Calculated properties

HSE predicts that Cs2LiNp3S8 [P1] has a calculated minimum direct band gap of 1.52 eV.
HSE predicts that a complex of substitutional C on the N site and H at an interstitial site in 2H-AlN (remark: C_N–H_i(+4) may not be converged) has an ε(+/4+) − Ev of 0.16 eV and an Ec − ε(+/4+) of 5.44 eV.
r2SCAN+rVV10 predicts that BaLu2Te4 [Pnma] (at 600 K) has a median mean free path of heat-carrying phonons of 16 nm, a median group velocity vg of the heat carriers of 1.6 km/s and a τ_median of heat-conducting phonons of 8.6 ps.
r2SCAN+rVV10 gives InSbSe [Cm] a bulk modulus divided by modulus of rigidity of 1.69, a compressional wave velocity of 3.18 km/s, a transverse wave speed cT of 1.83 km/s, an average speed of sound of 2.03 km/s, a Debye temperature θD of 196 K and a κL,min of 0.40 W m⁻¹ K⁻¹.
r²SCAN predicts that hole self-trapping in matlockite-type ClNdO has a self-trapping energy EST of 0.55 eV, an energy level above the valence band maximum of 1.41 eV and a lattice distortion energy of 0.86 eV.
r2SCAN+rVV10 gives Na2LiAlSb2 [Ibam] an E_form of -0.58 eV per atom.
r2SCAN shifted to the HSE06 gap predicts that Sr2MgZrS5 [Cmc21] has a calculated absorption threshold measured from the band-gap energy of 0.35 eV, a photon energy at which the direct absorption coefficient reaches 10 μm⁻¹ of 2.96 eV, an α_dir(589 nm) of 0.00 per μm and a limiting efficiency of a 0.5-micrometre-thick solar cell based on the direct absorption spectrum of 11.7 %.
GGA-PBEsol predicts that Sr3LaTa2Fe2O12 [P1] (no spin) has a V/N of 11.7 Å3/atom.
r2SCAN+SOC predicts that electrons in cubic ZnIn2S4 [Fd-3m] has a (PF/τ)_max (300 K, abs(S) ≥ 100 μV/K) of 1.6 ×10¹⁰ W/(m K² s) and a (PF/τ)_max (600 K, abs(S) ≥ 100 μV/K) of 25 ×10¹⁰ W/(m K² s).
r2SCAN+rVV10 predicts that the NiPr2Sb2 (100) surface [I-42d] (non-spin-polarized) has a specific surface energy of 1.00 J m⁻².
the study of a defect in DD-RSH-CAM (with r2SCAN's lattice and size correction) predicts that a missing O atom in perovskite DyGaO3 (remark: 4f levels left out) has a DD-RSH-CAM acceptor ionisation energy of the defect, measured from the valence band edge of 6.26 eV, a depth of the deepest CTL from the closest band edge (DD-RSH-CAM functional) of 2.65 eV and an anion-vacancy donor transition level below EC calculated with DD-RSH-CAM of 2.43 eV.
r2SCAN+rVV10 predicts that NaHfVSe4 [Cm] has a c-axis electron effective mass of 0.63 mₑ, a b-axis electron effective mass of 0.95 mₑ and a conduction-band effective mass along the bc-plane normal of 47 mₑ.
r²SCAN gives the (0001) surface of Ca3Mg2Cu2As4 [P-3m1] (ending in Mg over As, from the bulk band edges) an E_vac − E_VBM of 2.51 eV.
r²SCAN predicts that ordered In0.2Ga0.8P0.4Sb0.6 [R3m] (at 2 GPa) has a lattice constant a of 4.169 angstrom, a unit cell dimension c of 51.10 angstrom, a ρ of 5.317 g/cm³, a mean nearest-neighbour distance of 2.474 angstrom, a minimum first-shell distance around In of 2.547 angstrom and a longest In–X distance (X = first-shell neighbor) of 2.802 angstrom.
r2SCAN+rVV10 shifted to the HSE06 gap gives Cs2Sr2BiSb [P4mm] a long-wavelength index of refraction of 2.51, an optical dielectric constant of 6.30, a refractive index n (λ = 589 nm) of 3.26, a long-wavelength refractive-index anisotropy of 0.016, a birefringence at a wavelength of 589 nm of 0.217 and a photon energy at which the direct absorption coefficient reaches 1 μm⁻¹ of 2.07 eV.
GGA-PBEsol gives ordered ZnSe0.25Te0.75 [R3m] a bulk modulus B0 of 53 GPa.
HSEsol gives α-Mg2O4Si a lattice constant a of 10.118 angstrom, a lattice parameter b of 5.935 angstrom and a unit cell dimension c of 4.726 angstrom. Experiment gives it a = 10.196 Å (298 K, powder XRD, on the paper's own axes).
r2SCAN+U gives Li3NiFe3O8 [R-3m] an energy above hull (E_hull) of 44 meV atom⁻¹ and a ρ of 4.37 g/cm³.
r2SCAN+rVV10 gives the C14H20CuN4O12Zn (100) surface [P-1] (O termination above H and HO, from the bulk band edges) an E_vac − E_VBM of 5.29 eV.
r²SCAN predicts that the CSc6Sn2 (100) surface [Fm-3m] (Sc4C termination above Sc2Sn2) has a work function φ of 3.51 eV.
r²SCAN gives AsLiOPa [P4/nmm] a V/N of 16.7 Å3/atom.
r²SCAN predicts that LaNNi [P42/mmc] has an ε′(633 nm) of 4.3 and an imaginary dielectric function ε2(633 nm) of 15.
r²SCAN gives Ba2O5S [C2/m] a C44 of 3.7 GPa, a C55 of 24.3 GPa, a C66 of 19.3 GPa, a C15 of 5.8 GPa, a C25 of 0.7 GPa and a C35 of -10.5 GPa.
r2SCAN+rVV10 predicts that BaLaThCuAu2Bi4 [Cc] has a V/N of 27.5 Å3/atom.
r²SCAN predicts that NbCo3B2 [P6/mmm] has a zz component of the Nb electric-field-gradient tensor in its principal axis system of -7.38 ×10²¹ V/m², a η of the EFG at Nb of 0.00, a size of the Nb NMR quadrupolar coupling CQ of 57.1 MHz, a max. NQR freq. (Nb) of 9.51 MHz, a zz component of the Co electric-field-gradient tensor in its principal axis system of -0.66 ×10²¹ V/m² and a η of the EFG at Co of 0.15.
r²SCAN gives CoIrPt [I4mm] an avg. Bader vol. (Co) of 9.6 Å^3, an avg. Bader vol. (Ir) of 15.3 Å^3 and an avg. Bader vol. (Pt) of 15.8 Å^3.
r2SCAN+DMFT at 600 K predicts that Cs3Mn3O16V4 [P-1] has a magnetic-ion contribution to the states at the poorer edge of the DMFT gap (0 if there is no gap or a wide band sets it) of 18 %.
r2SCAN+rVV10 predicts that Ag2HgSiTe4 [I-42m] (remark: without LO-TO splitting) has a highest phonon wavenumber at q = 0 (without LO–TO splitting) of 350 cm^-1.
r2SCAN+U predicts that Fe4O9W [P-1] has a total magnetic moment per atom of 0.00 Bohr magnetons per atom.
r2SCAN shifted to the HSE06 gap+SOC gives C7H6K3N3O4PbS3 [P21/m] a refractive index (589 nm, 24° from c) of 1.69, a b-axis refractive index at 589 nm of 1.78 and a refractive index at 589 nm for light polarized at 40° to a of 1.97.
r²SCAN gives Mn3O2Sb2Sr2 [I4/mmm] (remark: metallic, and in good metals electrons carry most of the heat) a bulk modulus divided by modulus of rigidity of 1.47, a compressional wave velocity of 4.48 km/s, a transverse wave speed cT of 2.67 km/s, an average speed of sound of 2.96 km/s, a Debye temperature θD of 325 K and a κL,min of 0.74 W m⁻¹ K⁻¹.
r²SCAN gives AgInS2 [R-3m] a calculated min. direct gap of 0.434 eV. Measurements on AgInS2 (chalcopyrite, I-42d) find a band gap of 1.9 eV.